Formula & Space group & System & Theory & Remark & Highest-frequency Γ mode without LO–TO splitting [cm⁻¹] & observed \\
\hline
TiNbMoRh intermetallic & F$\bar{4}$3m & - & PBEsol & without LO-TO splitting & 242 & - \\
RbB2F7 & Cm & - & r²SCAN & without LO-TO splitting & 1258 & - \\
praseodymium yttrium chloride PrYCl$_6$ & P$\bar{6}$ & - & r²SCAN & without LO-TO splitting & 265 & - \\
GeAs$_2$Te$_4$ & R$\bar{3}$m & - & r²SCAN+rVV10 & without LO-TO splitting & 197 & - \\
tetragonal PdO & P4$_2$/mmc & at 10 GPa & RPBE & without LO-TO splitting & 593 & PdO (P42/mmc) at ambient pressure: highest zone-centre phonon = 651 cm⁻¹ (B1g, highest of Raman-active modes only, Raman scattering) \\
indium gold antimonide InAu$_2$Sb & P$\bar{6}$m2 & - & r²SCAN & without LO-TO splitting & 156 & - \\
potassium palladium sulfide KPd$_2$S$_3$ & R$\bar{3}$m & - & r²SCAN & without LO-TO splitting & 326 & - \\
Heusler InAu$_2$Y & Fm$\bar{3}$m & - & LDA & without LO-TO splitting & 158 & - \\
A15 IrV$_3$ & Pm$\bar{3}$n & - & PBEsol & without LO-TO splitting & 339 & - \\
zinc blende CdTe & F$\bar{4}$3m & +0.75% (111) biaxial strain & PBEsol & without LO-TO splitting & 141 & unstrained CdTe (F-43m): highest zone-centre phonon = 141 cm⁻¹ (Raman scattering) \\
ordered Ga$_{0.5}$Al$_{0.5}$As & P3m1 & - & PBEsol & without LO-TO splitting & 354 & - \\
LiAl(BF4)F3 & R3 & - & r²SCAN+rVV10 & without LO-TO splitting & 1146 & - \\
hafnium niobium nitride HfNbN$_2$ & P$\bar{6}$m2 & - & PBEsol & without LO-TO splitting & 649 & - \\
vanadium sulfide V$_2$S$_5$ & Cmmm & - & PET-OMat-S (machine-learned potential) & without LO-TO splitting & 381 & - \\
hafnium ruthenium nickel silicide HfRuNiSi$_2$ & I$\bar{4}$m2 & - & r²SCAN & without LO-TO splitting & 543 & - \\
2H-AgInO2 & P63/mmc & - & PBEsol & without LO-TO splitting & 640 & AgInO2 (3-layer polytype, R-3m): highest zone-centre phonon = 614 cm⁻¹ (powder, Raman) \\